Calculated properties

SevenNet-l3i5 (machine-learned potential) run on Zr₄CoAg (P4/mmm) finished: single-crystal elastic constant C11 = 141.0 GPa, single-crystal elastic constant C12 = 83.51 GPa, single-crystal elastic constant C13 = 93.76 GPa, single-crystal elastic constant C33 = 151.9 GPa, single-crystal elastic constant C44 = -26.87 GPa
r2SCAN run on hexagonal InGaO₃, +1.5% shear deformation between [0001] and [11-20] finished: static dielectric constant ε0 = 12
r2SCAN+U run on LuWO₄ (P2/c), (1 1 -1) surface, terminated by O over 2 O finished: O surface-atom displacement along the outward normal, referenced to the slab center = -0.03 Å
PBE run on CsCl-type CsBr finished: lattice parameter along the a axis = 4.389 Å; vs experimental value: a = 4.29 Å (cubic CsCl type, quoted experimental value)
RPBE run on α-Ta₅Si₃ finished: formation energy from the elements = -0.6 eV per atom; vs experimental value: formation enthalpy = -76 kcal/mol (298 K)
r2SCAN+rVV10 run on Sc₂O (I4₁/amd) finished: computed energy gap = 0.0 eV
r2SCAN run on ScRuIn (Cmcm) finished: mean atoms-in-molecules (AIM) basin volume for Sc = 11.6 Å3, mean atoms-in-molecules (AIM) basin volume for Ru = 22.0 Å3, mean atoms-in-molecules (AIM) basin volume for In = 22.2 Å3
r2SCAN run on AuRu(PO4)2 (P-1) finished: conduction-band density-of-states effective mass = 4.9 m_0, conduction-band effective DOS at 300 K = 2.7e+20 cm^-3, E(next same-spin CB) − E(lowest CB) = 0.10 eV, hole effective mass mh* = 2.3 m_0, hole density-of-states effective mass = 5.9 m_0, hole effective density of states (Nv) at 300 K = 3.6e+20 cm^-3
r2SCAN run on CaLaCuS₃ (Pnma) finished: stiffness coefficient c44 = 33.1 GPa, stiffness coefficient c55 = 45.8 GPa, stiffness coefficient c66 = 22.6 GPa
r2SCAN with HSE06 band edges run on BaCuSi₂P₃ (P2₁/m), Ge_P, crystallographic site 4f, (x, y, z) = (0.38, 0.55, 0.25) (remark: further charges may be stable) finished: zero-phonon energy for electron capture at a centre of charge 0 = 0.64 eV, relaxation energy E_rel (electron capture, initial charge 0) = 0.20 eV, avg. phonon energy (e⁻ capture at q = 0) = 33 meV, S (Huang–Rhys, lower bound) for e⁻ capture at q = 0 = 6.0, classical electron capture barrier ΔEb (initial charge 0) = 0.24 eV, peak emission energy Eem for electron capture at charge 0 (if radiative) = 0.44 eV
r2SCAN run on V₄WMo₅ (P4/mmm) finished: mean atoms-in-molecules (AIM) basin volume for V = 10.8 Å3, mean atoms-in-molecules (AIM) basin volume for W = 16.2 Å3, mean atoms-in-molecules (AIM) basin volume for Mo = 17.3 Å3
r2SCAN run on Li6PaO6 (R-3m) finished: reflectance at 450 nm = 8 %, reflectance at 550 nm = 4 %, reflectance at 633 nm = 7 %, reflectance at 650 nm = 7 %
r2SCAN run on MgAg₄Zn₈ (Pmm2) finished: interband part of Im ε(ω) at a photon energy of 0.5 eV = 119, interband part of Im ε(ω) at a photon energy of 0.75 eV = 66, interband part of Im ε(ω) at a photon energy of 1 eV = 40, interband part of Im ε(ω) at a photon energy of 1.25 eV = 20, interband part of Im ε(ω) at a photon energy of 1.5 eV = 15, interband part of Im ε(ω) at a photon energy of 2 eV = 13
r2SCAN+rVV10 with HSE06 band edges run on P63/mmc Na3Sb(10-10) on Pnma SrCaSi(001) finished: valence band step from SrCaSi to Na₃Sb = -0.744 eV, conduction band step from SrCaSi to Na₃Sb = -0.698 eV
revPBE+D3 run on CsCl-type HoRh finished: lattice parameter along the a axis = 3.355 Å; vs experimental value: a = 3.388 Å
r2SCAN with HSE06 band edges run on TiSnO₄ (I4₁md), V_O, 8b lattice site, (x, y, z) = (0, 0.2, 0.24), growth limit where this defect forms most easily (remark: further charges may be stable) finished: defect formation energy ΔHD,q (q = +2, EF = EV) = -3.62 eV, defect formation energy ΔHD,q (q = +1, EF = EV) = -0.76 eV, defect formation energy ΔHD,q (q = 0, EF = EV) = 1.64 eV